DFT results

tetragonal Ag$_2$CaO$_4$ [I4$_1$/a, tetragonal] was studied in r2SCAN, where its C$_V$,m at 50 K equals 21.0 J/(mol K), its C$_V$,m at 100 K equals 58.8 J/(mol K), its C$_V$,m at 200 K equals 111.3 J/(mol K), its C$_V$,m at 298 K equals 137.9 J/(mol K), its C$_V$,m at 600 K equals 163.8 J/(mol K) and its C$_V$,m at 1000 K equals 170.8 J/(mol K).
Within r2SCAN, orthorhombic AgBaGaZn$_2$ [Imm2, orthorhombic] is found to have an E$_{hull}$ of 57 meV per atom, a cohesive energy (E$_{coh}$) of 2.41 eV per atom, a DOS at E$_F$ of 0.39 per eV per atom, a Sommerfeld parameter γ from the bare DOS at E$_F$ of 4.55 mJ/(mol K²) and a theoretical density of 6.55 g/cm3.
Within PBEsol+DMFT, hexagonal NSnTi$_2$ [P6$_3$/mmc, hexagonal] is found to have a γ of 9.396 mJ/(mol K²).
Within r2SCAN, ZrMoMn [Imma] is found to have an E$_{hull}$ of 41 meV per atom, a cohesive energy (E$_{coh}$) of 4.96 eV per atom, a DOS at E$_F$ of 0.69 per eV per atom, a Sommerfeld parameter γ from the bare DOS at E$_F$ of 4.89 mJ/(mol K²) and a theoretical density of 7.91 g/cm3.
Within r2SCAN+U, V2Si4O11 [P-1] is found to have a vibrational entropy at 50 K of 12 J/(mol K), a vibrational entropy at 100 K of 51 J/(mol K), a vibrational entropy at 200 K of 151 J/(mol K), a vibrational entropy at 298 K of 245 J/(mol K), a vibrational entropy at 600 K of 469 J/(mol K) and a vibrational entropy at 1000 K of 666 J/(mol K).
Within r2SCAN, tetragonal ordered SrPd$_2$Sn$_{0.5}$Ge$_{1.5}$ [P$\bar{4}$m2, tetragonal] is found to have an E$_{hull}$ of 22 meV per atom, a cohesive energy (E$_{coh}$) of 4.20 eV per atom, a DOS at E$_F$ of 0.45 per eV per atom, a Sommerfeld parameter γ from the bare DOS at E$_F$ of 5.35 mJ/(mol K²), a theoretical density of 7.57 g/cm3 and a heat of formation with spin-orbit effects included of -0.710 eV per atom.
tetragonal CaInLa$_2$O [P4/mmm, tetragonal] was studied in r2SCAN+rVV10, where its E$_{hull}$ equals 33 meV per atom, its cohesive energy (E$_{coh}$) equals 4.84 eV per atom, its DOS at E$_F$ equals 0.47 per eV per atom, its Sommerfeld parameter γ from the bare DOS at E$_F$ equals 5.55 mJ/(mol K²) and its theoretical density equals 5.97 g/cm3.
tetragonal CCrY$_2$Zn [P4/mmm, tetragonal] was studied in r2SCAN, where its E$_{hull}$ equals 18 meV per atom, its cohesive energy (E$_{coh}$) equals 4.50 eV per atom, its DOS at E$_F$ equals 0.31 per eV per atom, its Sommerfeld parameter γ from the bare DOS at E$_F$ equals 3.60 mJ/(mol K²) and its theoretical density equals 5.27 g/cm3.
Ca2CuIn6Sn2 [P4/mmm] was studied in r2SCAN, where its E$_{hull}$ equals 37 meV per atom, its cohesive energy (E$_{coh}$) equals 2.94 eV per atom, its DOS at E$_F$ equals 0.47 per eV per atom, its Sommerfeld parameter γ from the bare DOS at E$_F$ equals 12.1 mJ/(mol K²), its theoretical density equals 6.54 g/cm3 and its heat of formation with spin-orbit effects included equals -0.310 eV per atom.
Within PBEsol+DMFT, Ta2RuN [P-6m2] is found to have a γ of 10.484 mJ/(mol K²).
Within r2SCAN+rVV10, quasi-harmonic to first order, at constant pressure, with the electrons' part, if any, orthorhombic As$_6$Sn$_2$Sr$_5$ [Pbam, orthorhombic] is found to have a C$_P$ (r²SCAN, T = 300 K) of 318 J/(mol K).
monoclinic As$_6$Sc$_2$Sr$_3$Zr [C2/m, monoclinic] was studied in r2SCAN+rVV10, where its E$_{hull}$ equals 89 meV per atom, its cohesive energy (E$_{coh}$) equals 4.56 eV per atom, its DOS at E$_F$ equals 0.41 per eV per atom, its Sommerfeld parameter γ from the bare DOS at E$_F$ equals 11.8 mJ/(mol K²) and its theoretical density equals 4.95 g/cm3.
Within r2SCAN+U, monoclinic Mn$_2$O$_7$Ta$_2$ [C2/m, monoclinic] is found to have a vibrational entropy at 50 K of 25 J/(mol K), a vibrational entropy at 100 K of 77 J/(mol K), a vibrational entropy at 200 K of 176 J/(mol K), a vibrational entropy at 298 K of 254 J/(mol K), a vibrational entropy at 600 K of 419 J/(mol K) and a vibrational entropy at 1000 K of 553 J/(mol K).
Within PBEsol+DMFT, orthorhombic AuIrPtTi [Pmmm, orthorhombic] is found to have a γ of 2.516 mJ/(mol K²).
tetragonal Bi$_2$In$_9$Mg [P4/mmm, tetragonal] was studied in r2SCAN, where its cohesive energy (E$_{coh}$) equals 2.30 eV per atom, its DOS at E$_F$ equals 0.44 per eV per atom, its Sommerfeld parameter γ from the bare DOS at E$_F$ equals 12.5 mJ/(mol K²), its theoretical density equals 7.53 g/cm3 and its heat of formation with spin-orbit effects included equals 0.017 eV per atom.
Within r2SCAN, GdCo3B2 [P6/mmm] is found to have a C$_V$,m at 50 K of 19.2 J/(mol K), a C$_V$,m at 100 K of 56.4 J/(mol K), a C$_V$,m at 200 K of 101.4 J/(mol K), a C$_V$,m at 298 K of 122.4 J/(mol K), a C$_V$,m at 600 K of 141.6 J/(mol K) and a C$_V$,m at 1000 K of 146.4 J/(mol K).
Within r2SCAN, zinc aluminate spinel (ZnAl2O4) is found to have an equilibrium volume at 300 K of 9.52 Å3/atom, a density at 300 K of 4.57 g/cm3, a static bulk modulus of 213 GPa, a bulk modulus (0 K) of 206 GPa, a bulk modulus (300 K) of 205 GPa and a C$_p$(300 K) of 119.7 J/(mol K). As measured, it has a volume of 9.44 Å³/atom (diffraction), a density of 4.62 g/cm³ (gahnite, 298 K), a bulk modulus of 202 GPa (normal spinel, powder) and a heat capacity of 119.36 J/(mol K) (298 K).
Within r2SCAN+rVV10, monoclinic sodium tetrahydroxyborate (NaB(OH)$_4$) [P2$_1$/c, monoclinic] is found to have a C$_V$,m at 50 K of 17 J/(mol K), a C$_V$,m at 100 K of 46 J/(mol K), a C$_V$,m at 200 K of 89 J/(mol K), a C$_V$,m at 298 K of 121 J/(mol K), a C$_V$,m at 600 K of 176 J/(mol K) and a C$_V$,m at 1000 K of 205 J/(mol K).
Rh2CrAl [Fm-3m] was studied in r2SCAN, where its E$_{hull}$ equals 17 meV per atom, its cohesive energy (E$_{coh}$) equals 5.13 eV per atom, its DOS at E$_F$ equals 1.03 per eV per atom, its Sommerfeld parameter γ from the bare DOS at E$_F$ equals 9.72 mJ/(mol K²) and its theoretical density equals 8.72 g/cm3.
Sr2Pt3AgAl4 [P-4m2] was studied in r2SCAN, where its E$_{hull}$ equals 42 meV per atom, its cohesive energy (E$_{coh}$) equals 4.66 eV per atom, its DOS at E$_F$ equals 0.52 per eV per atom, its Sommerfeld parameter γ from the bare DOS at E$_F$ equals 12.2 mJ/(mol K²), its theoretical density equals 8.03 g/cm3 and its heat of formation with spin-orbit effects included equals -0.859 eV per atom.
rhombohedral Cs$_4$OTl$_2$ [R$\bar{3}$m, rhombohedral] was studied in r2SCAN, where its E$_{hull}$ equals 2 meV per atom, its cohesive energy (E$_{coh}$) equals 1.99 eV per atom, its DOS at E$_F$ equals 0.36 per eV per atom, its Sommerfeld parameter γ from the bare DOS at E$_F$ equals 5.95 mJ/(mol K²), its theoretical density equals 5.46 g/cm3 and its heat of formation with spin-orbit effects included equals -0.639 eV per atom.
Within r2SCAN, Nb12WSn3 [Pmmm] is found to have an E$_{hull}$ of 0.0 meV per atom, a cohesive energy (E$_{coh}$) of 6.13 eV per atom, a DOS at E$_F$ of 0.84 per eV per atom, a Sommerfeld parameter γ from the bare DOS at E$_F$ of 31.5 mJ/(mol K²), a theoretical density of 9.34 g/cm3 and a heat of formation with spin-orbit effects included of -0.193 eV per atom.
rhombohedral Fe$_3$In$_2$S$_2$ [R$\bar{3}$m, rhombohedral] was studied in r2SCAN, where its E$_{hull}$ equals 145 meV per atom, its cohesive energy (E$_{coh}$) equals 3.79 eV per atom, its DOS at E$_F$ equals 0.54 per eV per atom, its Sommerfeld parameter γ from the bare DOS at E$_F$ equals 8.89 mJ/(mol K²) and its theoretical density equals 6.40 g/cm3.
Within r2SCAN, tetragonal AlZn$_8$ [I4/mmm, tetragonal] is found to have an E$_{hull}$ of 34 meV per atom, a cohesive energy (E$_{coh}$) of 1.67 eV per atom, a DOS at E$_F$ of 0.28 per eV per atom, a Sommerfeld parameter γ from the bare DOS at E$_F$ of 5.85 mJ/(mol K²) and a theoretical density of 6.96 g/cm3.